Calculated properties

hexagonal AgIr (P-6m2, #187) by PET-OMat-S (machine-learned potential) => volume 15.9 Å³ per atom
trigonal BaLi₂Te₂ (P-3m1, #164) by HSEsol => volume 30.4 Å³ per atom
tetragonal CoLiO₂ (P4/mmm, #123) by DFT (PBEsol) => volume 7.8 Å³ per atom; vs experimental value: CoLiO2 (R-3m): volume 8.06 Å³/atom (diffraction)
AuICl2 (C2/m) by r2SCAN+D4 => volume 30.5 Å³ per atom
AgAuCl4 (P21/c) by rev-vdW-DF2 => volume 24.0 Å³ per atom; vs experimental value: AgAuCl4 (C2/c): volume 24.88 Å³/atom (diffraction)
Li2Fe3Te2O12 (P1) by r2SCAN+U => volume 10.9 Å³ per atom
KNiO2 (C2/m) by r2SCAN+U => volume 11.8 Å³ per atom
cubic AgInLi₂ (F-43m, #216) by PET-OMAD-S (machine-learned potential) => volume 17.0 Å³ per atom; vs experimental value: volume 17.74 Å³/atom (diffraction)
hexagonal Al₃C₃Pr (P6₃/mmc, #194) by r2SCAN+rVV10 => volume 13.2 Å³ per atom
tetragonal AsMn₂ (P4/nmm, #129) by r2SCAN meta-GGA => volume 15.7 Å³ per atom; vs experimental value: volume 14.86 Å³/atom (diffraction)
trigonal Al₂Ge₂Sr (P-3m1, #164) by r2SCAN meta-GGA => volume 23.1 Å³ per atom
triclinic F₄O₂P₂ (P-1, #2) by r2SCAN+D4 => volume 15.2 Å³ per atom
hexagonal BNaO₅U (P6₃/mmc, #194) by r2SCAN meta-GGA => volume 12.1 Å³ per atom; vs experimental value: BNaO5U (Pbcm): volume 13.28 Å³/atom (diffraction)
NaLiB2C2 (P-3m1) by r2SCAN meta-GGA => volume 8.5 Å³ per atom
orthorhombic AsGeS₂Sc (Pmn2₁, #31) by r2SCAN meta-GGA => volume 22.3 Å³ per atom
trigonal HLiPd₂ (P-3m1, #164) by r2SCAN meta-GGA => volume 11.3 Å³ per atom
cubic GeSr₂ (Fm-3m, #225) by r2SCAN meta-GGA => volume 37.2 Å³ per atom; vs experimental value: GeSr2 (Pnma): volume 33.67 Å³/atom (diffraction)
orthorhombic Al₃Ti (Cmmm, #65) by DFT (PBEsol) => volume 15.9 Å³ per atom
tetragonal GePd₄ (I4/m, #87) by DFT (PBE) => volume 15.3 Å³ per atom
rock-salt TiC (Fm-3m), -0.5% uniaxial strain along [111] by r2SCAN meta-GGA => volume 10.1 Å³ per atom; vs experimental value: unstrained TiC (Fm-3m): volume 10.13 Å³/atom (diffraction)
CdCo2Ge (Fm-3m) by r2SCAN meta-GGA => volume 13.4 Å³ per atom
B2 RhY (Pm-3m) by r2SCAN meta-GGA => volume 19.9 Å³ per atom; vs experimental value: volume 19.77 Å³/atom (diffraction)
monoclinic O₆Se₂Si (P2₁/c, #14) by DFT (PBE) => volume 12.8 Å³ per atom
Be3OF4 (Amm2) by r2SCAN meta-GGA => volume 9.3 Å³ per atom
trigonal Cd₂F (P-3m1, #164) by HSE06 hybrid DFT => volume 18.5 Å³ per atom
tetragonal Ge₂O₆Sn (P4₂/mnm, #136) by r2SCAN meta-GGA => volume 10.2 Å³ per atom
cubic Mg₂PtSn (F-43m, #216) by DFT (PBE) => volume 18.9 Å³ per atom
rock salt CsF (Fm-3m, #225) by PET-OMAD-S (machine-learned potential) => volume 26.3 Å³ per atom; vs experimental value: volume 27.11 Å³/atom (diffraction)
orthorhombic Nb₂O₅ (Cmm2, #35), no spin by r2SCAN+rVV10 => volume 13.9 Å³ per atom; vs experimental value: Nb2O5 (C2/c): volume 11.91 Å³/atom (diffraction)
orthorhombic BaO₆PbZr₂ (Amm2, #38) by HSE06 hybrid DFT => volume 14.7 Å³ per atom
monoclinic B₂Ba₂CaO₆ (C2/m, #12) by r2SCAN+rVV10 => volume 13.6 Å³ per atom; vs experimental value: volume 13.76 Å³/atom (diffraction)
α-ILiO₃ by DFT (PBEsol) => volume 12.8 Å³ per atom; vs experimental value: volume 13.44 Å³/atom (diffraction)